{"formula": "Ba8 Hf1 O24 Sn7", "sg": "R-3m, No. 166", "xc": "r2SCAN, averaged at 300 K", "mean hole effective mass mh* [m_0]": 2.22}
{"formula": "KSrCl3", "sg": "Pnma", "xc": "r²SCAN", "theoretical density [g cm⁻³]": 2.44, "E_compound − E_competing phases [meV atom⁻¹]": 24, "energy of cohesion [eV atom⁻¹]": 3.90}
{"formula": "Co3 O12 Sr3 Te2", "sg": "R3, No. 146", "xc": "r2SCAN+U", "volume per atom [A^3/atom]": 12}
{"formula": "Ge2Bi2Te5", "sg": "Cm", "case": "-1% biaxial strain in the (010) plane", "xc": "GGA-PBEsol", "strain energy per atom [meV atom⁻¹]": 1.804, "⟨σ∥⟩ (tension positive) [GPa]": -0.886}
{"formula": "NaZn2ScS4", "sg": "P-3m1", "xc": "r²SCAN", "theoretical density [g cm⁻³]": 3.40, "energy of cohesion [eV atom⁻¹]": 3.94}
{"formula": "monoclinic K2TeBr6", "sg": "P21/c, No. 14", "xc": "r2SCAN+rVV10", "volume per atom [A^3/atom]": 33, "measured": "volume = 33.61 Å³/atom (diffraction)"}
{"formula": "Bi3 Br1 I1", "sg": "C2/m, No. 12", "xc": "r2SCAN+rVV10", "E_compound − E_competing phases [meV atom⁻¹]": 20}
{"formula": "α-LiAlO2", "sg": "R-3m", "case": "-3% uniaxial strain along [0001]", "xc": "PET-OMat-S (machine-learned potential)", "lowest zone-centre optic mode frequency (negative when imaginary) [1/cm]": 266.8, "κl,avg (300 K) [W/(m·K)]": 22.32, "κ_lat ⊥ c at 300 K [W/(m·K)]": 27.82, "c-axis lattice thermal conductivity at 300 K [W/(m·K)]": 11.32, "average κL at 300 K (isotopically pure) [W/(m·K)]": 23.18, "measured": "unstrained LiAlO2 (P41212): thermal conductivity = 13.5 W/(m K) (300 K, experimental value quoted from Ortiz et al.)"}